Calculated properties

With r²SCAN, we obtain for the calcium gold germanide Ca2Au6Ge3 (P-62m) a cell volume per atom of 20.7 Å³ per atom.
Calculations on the V-Mo compound V5Mo2 (C2/m) with r²SCAN yield a cell volume per atom of 13.9 Å³ per atom.
Calculations on BAlNAs (R3m) with PET-OMat-S (machine-learned potential) yield a cell volume per atom of 12.6 Å³ per atom.
Calculations on ordered MgSe0.5Te0.5 (I-42d) (under biaxial strain of +1.2% in the (001) plane) with vdW-DF-cx yield a cell volume per atom of 30.5 Å³ per atom.
Calculations on the lithium calcium copper hydride LiCa2CuH6 (Fm-3m) with r²SCAN yield a cell volume per atom of 9.4 Å³ per atom.
With r²SCAN, we obtain for ordered Mg0.5Cd0.5SnP2 (I-4) a cell volume per atom of 25.3 Å³ per atom.
With r²SCAN+rVV10, we obtain for pyrite cobalt disulfide a cell volume per atom of 13.9 Å³ per atom. In the lab, it shows a volume of 14.16 Å³/atom (295 K, diffraction).
With PET-OMat-S (machine-learned potential), we obtain for the Fe-Co-Cd compound Fe14CoCd (Cmmm) (under biaxial strain of +1.2% in the (001) plane) a cell volume per atom of 12.3 Å³ per atom.
Calculations on CsCuI2 (P4/nmm) with optB86b-vdW yield a cell volume per atom of 37.2 Å³ per atom.
Calculations on the barium bismuth americium oxide Ba2BiAmO6 (C2/m) with r²SCAN yield a cell volume per atom of 16.8 Å³ per atom.
Calculations on Mg7NiSi4O16 (P-1) with r²SCAN+U yield a cell volume per atom of 10.3 Å³ per atom.
With r²SCAN, we obtain for the strontium lanthanum tin carbide SrLa2SnC (P4/mmm) a cell volume per atom of 29.0 Å³ per atom.
Calculations on InGa4N5 (I-4m2) with HSE yield a cell volume per atom of 12.1 Å³ per atom.
Calculations on the Ba-Ca-Ag compound BaCaAg (P21/c) with r²SCAN yield a cell volume per atom of 38.1 Å³ per atom.
Calculations on K2Fe2O(BO3)2 (P321) with r²SCAN+U yield a cell volume per atom of 14.7 Å³ per atom. In experiments on it, the volume is 14.46 Å³/atom (93 K, diffraction).
With r²SCAN+rVV10, we obtain for Rb2LiHgBr5 (Cmc21) a cell volume per atom of 31.9 Å³ per atom.
With TM, we obtain for ordered SrS0.25Se0.75 (P4/mmm) a cell volume per atom of 29.6 Å³ per atom.
With optB88-vdW, we obtain for the cadmium lanthanum oxide CdLa3O (Pm-3m) a cell volume per atom of 26.2 Å³ per atom.
Calculations on PbSn2HgSe4 (Cmmm) with GGA-PBEsol yield a cell volume per atom of 25.9 Å³ per atom.
Calculations on ordered BaY2Se2.5S0.5 (C2/m) with SevenNet-l3i5 (machine-learned potential) yield a cell volume per atom of 27.1 Å³ per atom.
With SCAN, we obtain for MgCuSTe (P4/mmm) a cell volume per atom of 19.7 Å³ per atom.
Calculations on the Mg-Pb-Cu-In compound Mg3Pb3Cu4In4 (C2/m) (C2/m ordered phase, 75% dissimilar pairs) with GGA-PBEsol yield a cell volume per atom of 20.6 Å³ per atom.
Calculations on the strontium palladium phosphide Sr2Pd5P2 (P4/mmm) with r²SCAN yield a cell volume per atom of 17.9 Å³ per atom.
With r²SCAN, we obtain for the Ag-Rh-Cu compound AgRhCu3 (P2/m) a cell volume per atom of 13.3 Å³ per atom.
Calculations on the Hf-Zr-Cu-Au compound Hf2Zr2CuAu (Cmmm) with r²SCAN yield a cell volume per atom of 19.9 Å³ per atom.
Calculations on the rubidium mercury fluoride RbHgF4 (C2/c) with r²SCAN yield a cell volume per atom of 18.4 Å³ per atom.
With r²SCAN, we obtain for bcc titanium a cell volume per atom of 17.2 Å³ per atom. Experimentally, it has a volume of 17.68 Å³/atom (298 K, diffraction).
With OFR2, we obtain for the calcium ruthenium zinc boride CaRu2Zn2B (P4/mmm) a cell volume per atom of 15.6 Å³ per atom.
Calculations on TiW2N4 (Pnnm) with r²SCAN yield a cell volume per atom of 10.5 Å³ per atom.
With r²SCAN, we obtain for the Zr-Rh-In compound Zr5Rh2In4 (Pbam) a cell volume per atom of 20.6 Å³ per atom. Experiment gives Zr5Rh2In4 (Pbam) a volume of 20.23 Å³/atom (diffraction).
With r²SCAN, we obtain for the Ca-Mg-Ir compound Ca2MgIr3 (P63/mmc) a cell volume per atom of 18.5 Å³ per atom.
Calculations on Sn2GeSi2 (R-3m) with HISS yield a cell volume per atom of 25.7 Å³ per atom.